First-principles data

We ran DFT-PBEsol on rock-salt barium sulphide (BaS) in Fm-3m, no. 225 and found that its isotropically averaged linear thermal expansion coefficient (TEC) at 300 K is 12.93 ×10⁻⁶ K⁻¹, its Grüneisen parameter at 300 K is 1.440, its heat capacity at constant pressure (300 K) is 48.88 J/(mol K) and its S_298.15 is 79.00 J/(mol K). Experiment gives it a linear thermal expansion coefficient of 12 10⁻⁶/K (cubic, 298 to 1273 K), a heat capacity of 49.38 J/(mol K) (295 K, low-temperature calorimetry) and a standard entropy of 78.24 J/(mol K) (298 K).
When palladium(II) sulfide (PdS) in P42/mmc, no. 131 is calculated with DFT-PBEsol, the softest optical mode frequency at q = 0 (negative if unstable) is 111.5 cm⁻¹, the isotropically averaged linear thermal expansion coefficient (TEC) at 300 K is 3.754 ×10⁻⁶ K⁻¹, the α⊥c(300 K) is 2.293 ×10⁻⁶ K⁻¹, the linear thermal expansivity along c at 300 K is 6.677 ×10⁻⁶ K⁻¹, the Grüneisen parameter at 300 K is 0.604 and the heat capacity at constant pressure (300 K) is 43.84 J/(mol K). When PdS (P42/m) is measured, the heat capacity is 10.374 cal/(mol K) (298 K).
We ran DFT-PBEsol on In3GaAs4 in P-4m2, no. 115 and found that its softest optical mode frequency at q = 0 (negative if unstable) is 47.91 cm⁻¹, its isotropically averaged linear thermal expansion coefficient (TEC) at 300 K is 5.564 ×10⁻⁶ K⁻¹, its Grüneisen parameter at 300 K is 0.660, its heat capacity at constant pressure (300 K) is 190.16 J/(mol K) and its S_298.15 is 302.40 J/(mol K).
When Li3AsF6 in C2/m, no. 12 is calculated with r2SCAN+rVV10, harmonic, the upper edge divided by lower edge of the lowest-frequency gap in the r2SCAN phonon spectrum (set to 1 without a gap) is 1, the zero-point vibrational energy (ZPVE) from the r2SCAN meta-GGA is 58.1 meV per atom and the r2SCAN phonon entropy Sph(298 K) is 226 J/(mol K).
We ran PBEsol, harmonic, at constant volume on Li2CuBSb2 in P-4m2 (element: Sb) and found that its vibrational heat capacity at 298 K from PBEsol harmonic phonon calculations is 131.4 J/(mol K).
We ran PET-OMAD-S (machine-learned potential) on TaV2B6 in R-3m, no. 166 and found that its isotropically averaged linear thermal expansion coefficient (TEC) at 300 K is 5.171 ×10⁻⁶ K⁻¹, its Grüneisen parameter at 300 K is 1.267, its heat capacity at constant pressure (300 K) is 141.93 J/(mol K) and its S_298.15 is 114.30 J/(mol K).
We ran DFT-PBEsol on face-centered cubic iridium (Ir) and found that its isotropically averaged linear thermal expansion coefficient (TEC) at 300 K is 6.121 ×10⁻⁶ K⁻¹, its Grüneisen parameter at 300 K is 2.475, its heat capacity at constant pressure (300 K) is 24.86 J/(mol K) and its S_298.15 is 35.20 J/(mol K). In experiments on it, the linear thermal expansion coefficient is 6.5 10⁻⁶/K (273 to 373 K), the Grüneisen parameter is 1.97, the heat capacity is 25.8 J/(mol K) (293 K, listed as c_v) and the standard entropy is 36.4 J/(mol K) (fcc, 298 K).
When Y5Pt2In4 in Pbam, no. 55 is calculated with PBEsol, quasi-harmonic to first order, at constant pressure, the isobaric heat capacity Cp at 300 K (PBEsol) is 276 J/(mol K).
When fluorite-type CuAl2 in Fm-3m (element: Al) is calculated with r2SCAN, harmonic, the upper edge divided by lower edge of the lowest-frequency gap in the r2SCAN phonon spectrum (set to 1 without a gap) is 1, the zero-point vibrational energy (ZPVE) from the r2SCAN meta-GGA is 43.2 meV per atom, the r2SCAN phonon entropy Sph(298 K) is 74.7 J/(mol K), the Al phonon band center from r2SCAN is 256 cm⁻¹, the aluminum mean force constant ⟨F⟩ calculated with r2SCAN is 110 N/m and the one-dimensional root-mean-square displacement of aluminum at 0 K from r2SCAN is 0.0519 Å.
When cubic cadmium selenide (CdSe) in F-43m, no. 216 is calculated with DFT-PBE, the isotropically averaged linear thermal expansion coefficient (TEC) at 300 K is 6.105 ×10⁻⁶ K⁻¹, the Grüneisen parameter at 300 K is 0.614, the heat capacity at constant pressure (300 K) is 48.50 J/(mol K) and the S_298.15 is 88.18 J/(mol K). Experiment gives CdSe (P63mc) a linear thermal expansion coefficient of 3.8 10⁻⁶/K (300 K). Experiment gives CdSe (hexagonal, P63mc) a standard entropy of 83.3 J/(mol K) (298 K). Experiment gives CdSe (α, P63mc) a heat capacity of 49.43 J/(mol K) (298 K).
When AuAl9 in Cmcm, no. 63 is calculated with PBEsol, quasi-harmonic to first order, at constant pressure, with the electrons' part, if any, the isobaric heat capacity Cp at 300 K (PBEsol) is 239 J/(mol K).
We ran DFT-PBEsol on KNa3Cl4 in Pm-3m, no. 221 and found that its isotropically averaged linear thermal expansion coefficient (TEC) at 300 K is 42.35 ×10⁻⁶ K⁻¹, its Grüneisen parameter at 300 K is 1.823, its heat capacity at constant pressure (300 K) is 206.00 J/(mol K) and its S_298.15 is 314.48 J/(mol K).